As measured, MgSe (zinc blende, F-43m) has a band gap of 4.05 eV (300 K). At the HSE03 level, B1 MgSe shows a calculated band gap of 2.44 eV.
According to DFT (r2SCAN), Ta₄Mo [I4/mmm] has a product of resistivity and electron mean free path along the least favourable axis of 7.56 ×10⁻¹⁶ Ω m².
At the r2SCAN+D3(BJ) level, a neutral As vacancy in AsOF [P21] (36-atom cell) shows a total spin moment ms of the cell of 1 μB and a highest spin moment of any atom of 0.233 μB.
At the DFT (r2SCAN) level, BaBiO₂Cl(101) surface [Cmcm] (top layer O, then BaBiCl) shows an E_surf of 0.72 J/m^2.
At the OFR2 level, W₂Co₃PtNi₂ [Pmm2] (remark: doubtful: it includes the strain energy of another functional's geometry) shows a ΔHf of -0.01 eV atom⁻¹.
At the PBEsol against the same mixture relaxed again level, NbMo₂N₃ [Pmn2₁] (compare: mixture) shows a PBEsol decomposition energy ΔE_decomp (compound minus competing-phase mixture) of 21 meV atom⁻¹.
At the DFT (r2SCAN) level, Mg₅Ga₄ [C2/m] shows an optical reflectivity R at 450 nm of 75 %, an optical reflectivity R at 550 nm of 69 %, an optical reflectivity R at 633 nm of 63 % and an optical reflectivity R at 650 nm of 63 %.
According to r2SCAN+rVV10, CeAgSb₂ [P4/nmm] has an imaginary part of the interband dielectric function at 3 eV of 14 and an imaginary part of the interband dielectric function at 5 eV of 8.1.
According to DFT (r2SCAN), Sr₂Pd₄AlSn₃ [P4̄m2] has a real part of the dielectric function at 633 nm of -11 and an imaginary relative permittivity (2nk) at 633 nm of 13.
According to DFT (r2SCAN), EuZrS₃ [Pnma] has a plasma energy of 0.58 eV, a Fermi velocity vF (rms) of 0.85 ×10⁵ m/s, an interconnect figure of merit ρλ of 229 ×10⁻¹⁶ Ω m², a smallest principal plasma frequency of 0.19 eV, a maximum Drude plasma frequency of 0.79 eV and a ρλ product along the best axis of 137 ×10⁻¹⁶ Ω m².
At the HSE06 + spin-orbit coupling level, mobile electrons in In₂Te₂S [C2/m] shows a (S²σ/τ)_max at room temperature subject to abs(S) ≥ 100 μV/K of 7.3 ×10¹⁰ W/(m K² s) and a (S²σ/τ)_max at T = 600 K subject to abs(S) ≥ 100 μV/K of 26 ×10¹⁰ W/(m K² s).
According to r2SCAN+U, Li₂UPuF₈ [I4̄] has an E_above_hull of 48 meV atom⁻¹ and a crystal density of 6.66 g/cm3.
According to DFT (r2SCAN), Al₂Sn(BO₃)₂F₂ [I4₁/amd] has an Al c-axis RMS displacement at 298 K of 0.077 angstrom, an rms displacement of Al perpendicular to c at 298 K of 0.068 angstrom, a Sn c-axis RMS displacement at 298 K of 0.069 angstrom, an rms displacement of Sn perpendicular to c at 298 K of 0.098 angstrom, a B c-axis RMS displacement at 298 K of 0.078 angstrom and an rms displacement of B perpendicular to c at 298 K of 0.072 angstrom.
At the DFT (r2SCAN) level, ZrMn₂Si₂ [I4/mmm] (remark: metallic, and in good metals electrons carry most of the heat) shows a Pugh's ratio B/G of 1.65, a longitudinal wave speed cL of 6.90 km s⁻¹, a transverse wave speed cT of 3.99 km s⁻¹, an average sound velocity of 4.43 km s⁻¹, a θ_Debye of 542 K and a minimum lattice thermal conductivity κ_min of 1.4 W m⁻¹ K⁻¹.
At the r2SCAN shifted to the HSE06 gap level, RbNa₂Cu₃P₂ [R3̄m] shows a zero-frequency electronic refractive index of 2.95, an electronic contribution to the dielectric constant of 8.68, a refractive index n (λ = 589 nm) of 3.97, a double refraction at long wavelengths of 0.443, a Δn(589 nm) of 1.392 and a direct absorption onset at α = 1 μm⁻¹ of 1.33 eV.
At the DFT (r2SCAN) level, the neutral V(Ta) defect in TiTaNbIr [F4̄3m] (calculated in a cell of 32 atoms) shows a DOS within ~0.4 eV of EF of 0.809 states/eV per atom.
Experimentally, TaV2 (Fd-3m) has a volume of 15.29 Å³/atom (diffraction). At the DFT (r2SCAN) level, C15 TaV2 [Fd-3m] shows a cell volume per atom of 15.0 A^3/atom.
At the DFT (r2SCAN) level, BaSrSnSe₄ [Ama2] (remark: signs depend on the cell's orientation) shows a SHG coefficient d32 of -23.2 pm/V, a SHG coefficient d31 of 20.6 pm/V and a SHG coefficient d33 of -8.31 pm/V.
At the DFT (r2SCAN) level, HfFeC [P6̄2m] shows a C11 of 388 GPa, a C12 of 133 GPa, a C13 of 134 GPa, a C33 of 466 GPa and a C44 of 171 GPa.
According to r2SCAN+rVV10, BaSn₃S₄ [Pm] has an electron effective mass of 0.37 m_0.
At the DFT (PBEsol) level, Ca₄PbTe₅ [I4/mmm] shows a calculated band gap of 1.24 eV.
At the DFT-LDA level, the In(Au) defect in Ta₄AuC₃ [P6₃/mmc] (In doping level: 25%) shows a DOS within ~0.4 eV of EF of 0.359 states/eV per atom.
According to r2SCAN + spin-orbit coupling, KS₂O₃ [Cc] has a SOC-induced valence-band spin splitting of 4 meV and a conduction-band spin splitting Δc of 3 meV.
At the DFT (r2SCAN) level, the 119Sn Mössbauer spectrum of Hf5PdSn3 [P63/mcm] shows a Sn Mössbauer shift δ (w.r.t. CaSnO₃ or SnO₂) of 1.62 mm/s, a quadrupole splitting (QS) at the Sn site of -0.55 mm/s, a Vzz at the Sn nucleus of 6.60 ×10²¹ V/m² and an electric field gradient asymmetry η at the tin nucleus of 0.25.